DFT results

1. Sn3Ge3Si2 in P3m1: MACE-MPA-0 (machine-learned potential) minimum optical phonon frequency ω_min at the Γ point (imaginary modes negative) 38.68 cm⁻¹
2. SrCaTi4O10 in P1, -2% biaxial strain in the (100) plane: HSE06 hybrid DFT first-shell Ti bond distance (max.) 2.015 Å, lattice strain perpendicular to the (100) planes 1.382 %
3. stolzite (lead tungstate), starting from the C2/c structure: HSE06 hybrid DFT computed band gap 4.4 eV; vs lab value: band gap 4.7 eV (thermoluminescence and photocurrent)
4. YAgHfS4 in Imma, at 300 K: r2SCAN meta-GGA cubic-to-harmonic force ratio in percent at classical thermal displacements 20, percent of heat-carrying phonon scattering due to four-phonon processes 10, coherences' conductivity κ_C as a percentage of total lattice thermal conductivity 9